{"formula": "CuBC4N4", "sg": "P-43m", "case": "+2.4% biaxial strain in the (111) plane", "xc": "HISS", "computed Eg^dir [eV]": 5.557}
{"formula": "CaCu6As2", "sg": "P4/mmm", "xc": "DFT-r2SCAN", "nearest-neighbour bond length d(Cu–As) [angstrom]": 2.40, "distance between nearest copper atoms [angstrom]": 2.49, "nearest-neighbour bond length d(Ca–As) [angstrom]": 3.18}
{"formula": "strontium rhodium hafnium oxide (Sr4Rh2HfO9)", "sg": "P321", "xc": "DFT-r2SCAN", "per-atom electron population of the occupied Rh(4d) states": 7.3, "occupied Rh 4d band centre relative to the VBM [eV]": -2.60, "per-atom electron population of the occupied Hf(5d) states": 1.8, "occupied Hf 5d band centre relative to the VBM [eV]": -4.26, "per-atom electron population of the occupied O(2p) states": 5.1, "occupied O 2p band centre relative to the VBM [eV]": -3.53}
{"formula": "WS2(0001)/AgScO2(0001) interface", "xc": "r2SCAN+rVV10 with HSE06 band edges", "valence-band edge of WS2 above that of AgScO2 [eV]": -0.624, "conduction-band edge of WS2 above that of AgScO2 [eV]": -2.64}
{"formula": "sodium thallium chloride (Na3TlCl6)", "sg": "C2", "xc": "r2SCAN+rVV10", "formation enthalpy [eV per atom]": -1.66}
{"formula": "Ag2BInS4", "sg": "I-4", "xc": "DFT-PBEsol", "remark": "doubtful", "average electronic part of the relative permittivity": 8.212, "long-wavelength index of refraction (isotropic average)": 2.866}
{"formula": "Ru-Rh compound Ru5Rh7", "sg": "Cmmm", "xc": "DFT-r2SCAN", "Ru 4d partial density of states at the Fermi level per eV per Ru atom": 0.96, "Rh 4d partial density of states at the Fermi level per eV per Rh atom": 0.77}
{"formula": "B4O7Pb", "sg": "Pmn2_1", "xc": "DFT-r2SCAN", "average Bader volume of Pb [Å3]": 18.9, "average Bader volume of B [Å3]": 1.2, "average Bader volume of O [Å3]": 11.3}
{"formula": "Cu2B2SeS3", "sg": "C2", "case": "electrons", "xc": "HSE06 + spin-orbit coupling", "max. power factor/τ (Seebeck magnitude ≥ 100 μV/K, T = 300 K) [×10¹⁰ W/(m K² s)]": 2.8, "max. power factor/τ (Seebeck magnitude ≥ 100 μV/K, T = 600 K) [×10¹⁰ W/(m K² s)]": 20}
{"formula": "GeSiSn2", "sg": "P3m1", "xc": "DFT-PBEsol", "formation enthalpy [eV per atom]": 0.12}
{"formula": "yttrium cobalt boride (YCo12B6)", "sg": "R-3m", "xc": "DFT-r2SCAN", "Y 4d partial density of states at the Fermi level per eV per Y atom": 0.27, "Co 3d partial density of states at the Fermi level per eV per Co atom": 0.75, "B 2p partial density of states at the Fermi level per eV per B atom": 0.16}
{"formula": "AlGaPSb", "sg": "P-4m2", "case": "pressurized to 3 GPa", "xc": "DFT-r2SCAN", "frequency of the lowest Γ-point optical mode (negative values denote imaginary frequencies) [cm-1]": 55.16, "average lattice thermal conductivity at 300 K [W m⁻¹ K⁻¹]": 27.53, "κph(300 K) perpendicular to the c axis [W m⁻¹ K⁻¹]": 31.56, "lattice thermal conductivity κL along c at 300 K [W m⁻¹ K⁻¹]": 19.49, "direction-averaged lattice contribution to the thermal conductivity at 300 K with every element isotopically pure [W m⁻¹ K⁻¹]": 28.36}
{"formula": "B5O10Rb3Zn", "sg": "P2_1/c", "xc": "r2SCAN shifted to the HSE06 gap", "photon energy at which the direct absorption coefficient reaches 1 μm⁻¹ [eV]": 6.35, "computed absorption onset energy minus bandgap [eV]": 0.31, "photon energy at which the direct absorption coefficient reaches 10 μm⁻¹ [eV]": 7.86, "α_direct at λ = 589 nm [per μm]": 0.00, "ideal solar cell efficiency for a 0.5 μm thick absorber with direct absorption only [%]": 0.0}
{"formula": "amorphous La53Ti47 oxide", "xc": "r2SCAN+rVV10", "remark": "a learned potential made the glass", "glass-limit thermal conductivity at 300 K from Cahill's formula [W m⁻¹ K⁻¹]": 0.88, "Cahill-Pohl minimum thermal conductivity at high temperature [W m⁻¹ K⁻¹]": 0.98, "longitudinal sound velocity vl [km s⁻¹]": 5.09, "transverse sound velocity [km s⁻¹]": 2.60}
{"formula": "Co-Ni compound CoNi15", "sg": "P4/mmm", "xc": "r2SCAN + spin-orbit coupling", "magnetic polarization J (spin only) [T]": 0.92}
{"formula": "TaVO5", "sg": "P21/c", "case": "interstitial Ta", "xc": "r2SCAN with HSE06 band edges", "remark": "further charges may be stable", "0–0 transition energy for hole capture starting from charge state +4 [eV]": 2.67, "structural relaxation energy after a defect of charge +4 captures a hole [eV]": 1.17, "average phonon energy for hole capture in charge state +4 [meV]": 88, "lower bound on the Huang–Rhys factor S for hole capture in charge state +4": 13.3, "classical energy barrier for hole capture by multiphonon emission at charge +4 [eV]": 0.48, "luminescence peak if a centre of charge +4 captures a hole radiatively [eV]": 1.50}
{"formula": "Cl5K2NOs", "sg": "Pnma", "xc": "DFT-r2SCAN", "volume [Å³/atom]": 25.0, "observed": "volume 24.82 Å³/atom (diffraction)"}
{"formula": "LaScRh2Ga2", "sg": "P-3m1", "xc": "DFT-r2SCAN", "real part of the relative permittivity at 633 nm": -3.1, "imaginary dielectric function ε2(633 nm)": 18}
{"formula": "calcium palladium silver germanide (Ca2Pd3AgGe4)", "sg": "P-4m2", "xc": "DFT-r2SCAN", "plasma frequency [eV]": 5.25, "rms electron group velocity at EF [×10⁵ m/s]": 6.79, "ρλ [×10⁻¹⁶ Ω m²]": 12.5, "minimum plasma frequency [eV]": 3.86, "ωp,max [eV]": 5.82, "product of resistivity and electron mean free path along the most favourable axis [×10⁻¹⁶ Ω m²]": 9.96}
{"formula": "As4Ga4HgSe", "sg": "R3m", "xc": "r2SCAN+rVV10", "volume [Å³/atom]": 23.6}
{"formula": "LaNiOP", "sg": "P4/nmm", "case": "spin-orbit: if heavy", "xc": "DFT-r2SCAN", "r2SCAN resistivity of a square wire of width 8 nm at 300 K, including any spin-orbit correction [uOhm cm]": 51.5}
{"formula": "barium calcium iron fluoride (BaCaFeF7)", "sg": "P2/c", "xc": "r2SCAN+U", "C11 [GPa]": 99.6, "C12 [GPa]": 48.7, "C13 [GPa]": 41.7, "C22 [GPa]": 89.1, "C23 [GPa]": 41.0, "C33 [GPa]": 127}
{"formula": "Hf-Ir-Zn compound Hf2IrZn", "sg": "P2_1/m", "xc": "DFT-r2SCAN", "formation enthalpy [eV per atom]": -0.69}
{"formula": "phoenicochroite (CrO5Pb2)", "xc": "DFT-r2SCAN", "electron Fröhlich parameter αe": 4.58, "polaron binding energy for electrons [meV]": 158, "Fröhlich α (holes)": 5.75, "effective longitudinal optical phonon frequency [meV]": 32}